As measured, SrZn13 (Fm-3c, Z = 8, diffraction) is found to have a conventional cell volume of 1830 Å³.

CuH12C4N2Cl4 (P43212, 92 atoms per cell, 100 K, diffraction) was studied experimentally, and its conventional cell volume equals 1120 Å³.

As measured, LuAl20V2 (Fd-3m, Z = 8, diffraction) is found to have a conventional cell volume of 3060 Å³.

RbPSe6 (Pca21, Z = 4, 293 K, diffraction) was studied experimentally, and its conventional cell volume equals 926 Å³.

Ca2GeO4 (Ruddlesden-Popper n=1, octahedrally rotated, I41/acd, 56 atoms per cell, 300 K, synchrotron powder XRD) was studied experimentally, and its conventional cell volume equals 653 Å³.

As measured, Th2N2Sb (I4/mmm, 10 atoms per cell, X-ray diffraction) is found to have a conventional cell volume of 222 Å³.

LiMn1.5Mg0.5O4 (alloy, cation-ordered spinel, P4332, 56 atoms per cell, powder, nominal composition, X-ray diffraction) was studied experimentally, and its conventional cell volume equals 549 Å³.

As measured, S (R-3, hexagonal axes, 18 atoms per cell, diffraction) is found to have a conventional cell volume of 434 Å³.

As measured, Cd2H3ClO3 (Pnma, Z = 4, diffraction) is found to have a conventional cell volume of 504 Å³.

Dy3Co29Si4B10 (P4/nmm, Z = 2, diffraction) was studied experimentally, and its conventional cell volume equals 984 Å³.

Cd13K (cF112, Fm-3c, 112 atoms per cell) was studied experimentally, and its conventional cell volume equals 2630 Å³.

GdHSO5 (P21/c, Z = 4, 100 K, diffraction) was studied experimentally, and its conventional cell volume equals 347 Å³.

ZnH12C2N6Cl4 (P-1, 50 atoms per cell, 295 K, diffraction) was studied experimentally, and its conventional cell volume equals 632 Å³.

Na2Te (cubic, Fm-3m, 12 atoms per cell) was studied experimentally, and its conventional cell volume equals 394 Å³.

As measured, MoCl5 (C2/m, Z = 12, diffraction) is found to have a conventional cell volume of 1860 Å³.

As measured, ZrC (cubic, Fm-3m, Z = 4, 298 K) is found to have a conventional cell volume of 104 Å³.

ScSb (NaCl type, Fm-3m, Z = 4) was studied experimentally, and its conventional cell volume equals 201 Å³.

As measured, La2Ru5B4 (Sr2Rh5B4-type orthorhombic, Fmmm, 44 atoms per cell, powder XRD) is found to have a conventional cell volume of 634 Å³.

As measured, K3IrC6N6 (Pbcn, 64 atoms per cell, 296 K, diffraction) is found to have a conventional cell volume of 1210 Å³.

TeAuCl7 (P-1, 18 atoms per cell, diffraction) was studied experimentally, and its conventional cell volume equals 512 Å³.

GdCuSeO (P4/nmm, 8 atoms per cell, powder X-ray diffraction) was studied experimentally, and its conventional cell volume equals 134 Å³.

Mg24Dy5 (β, cubic, I-43m, Z = 2, precipitate in aged Mg alloy) was studied experimentally, and its conventional cell volume equals 1420 Å³.

As4O6 (D6_1 type (cubic), Fd-3m, Z = 8) was studied experimentally, and its conventional cell volume equals 1350 Å³.

As measured, ZnAg2H24C6I4N6 (P63, 86 atoms per cell, 293 K, diffraction) is found to have a conventional cell volume of 1030 Å³.